## YScIn2N4 in P4mm
PET-OMat-S (machine-learned potential) results
G_H: 100.7 GPa
Young's modulus (Voigt–Reuss–Hill average): 250.8 GPa
elastic modulus C11: 301.5 GPa
elastic modulus C12: 56.30 GPa
elastic modulus C13: 122.0 GPa
elastic modulus C33: 274.6 GPa

## lanthanum cobalt nickel boride LaCo6Ni6B6 in R-3m
a learned potential, quasi-harmonic to first order, on a structure that the potential relaxed and DFT didn't results
MLIP-predicted c-axis CTE at room temperature: 7.1 10⁻⁶/K

## InGaPAs in R3m, (11-20) surface, 6.2 Å film
revPBE+D3(BJ) results
theoretical E_g^dir: 0.905 eV

## Nb2CsHO5 in P4_12_12, ISPIN = 1
DFT (r2SCAN) results
cell volume per atom: 15.8 Å³/atom

## Ir-Cu-Al compound IrCuAl2 in P4/mmm
DFT-PBE results
remark: doubtful
mean magnitude of the group velocity on the Fermi surface: 6.663 10⁵ m/s

## TlRbSb2Te4 in R-3m
r2SCAN+rVV10 results
remark: without LO-TO splitting
highest Γ-point phonon frequency: 162 cm^-1

## Cu9Cs2Te2Se5 in I4mm
DFT (r2SCAN) results
total magnetic moment per atom: 0.00 μB/atom

## Al2PAs in P-4m2
DFT (r2SCAN) results
electron band mass: 0.30 m_e

## Lu-Mn-Bi compound LuMn5Bi6 in R-3
DFT (r2SCAN) results
density ρ: 9.19 g/cm³
cohesive energy: 2.98 eV atom⁻¹
DOS at the Fermi level: 0.334 per eV per atom

## tantalum niobium sulfide TaNbS4 in P-3m1
DFT (r2SCAN) results
a* − b*: -24

## antifluorite sodium telluride, uniaxial strain ∥ [110]: -0.8%
PBEsol on HSE06 bands+SOC results
isotropic average of the electron mobility at room temperature: 130.4 cm² V⁻¹ s⁻¹
longitudinal electron mobility (parallel to stress, 300 K): 130.5 cm² V⁻¹ s⁻¹
average μ_e perpendicular to the stress direction at room temperature: 130.3 cm² V⁻¹ s⁻¹

## HgZn3S2Te2 in P3m1
Stillinger-Weber (force field) results
minimum optical phonon frequency ω_min at the Γ point (imaginary modes negative): 37.91 cm^-1

## KCuThSe3 in Cmcm
hybrid DFT (HSE06) results
theoretical energy gap: 2.52 eV

## WSi2P4 in R3m
hybrid DFT (HSE06) results
theoretical energy gap: 0.78 eV

## hcp Zn in P63/mmc
DFT (r2SCAN) results
basal-plane ρ_e-ph at room temperature: 5.859 μΩ cm
c-axis resistivity due to electron-phonon scattering at room temperature: 7.057 μΩ cm
λ: 0.452
mean free path l_e of conduction electrons at room temperature: 16.23 nm
lab value: resistivity 5.9 μΩ cm (hexagonal, single crystal, in the basal plane, 298 K), resistivity 5.83 μΩ cm (single crystal, along c, 273 K), electron–phonon coupling constant 0.38 (hcp)

## cadmium iodide (CdI2) in R-3m
PBE+D3(BJ) results
cell volume per atom: 35.6 Å³/atom
lab value: CdI2 (P3m1): volume 35.47 Å³/atom (diffraction)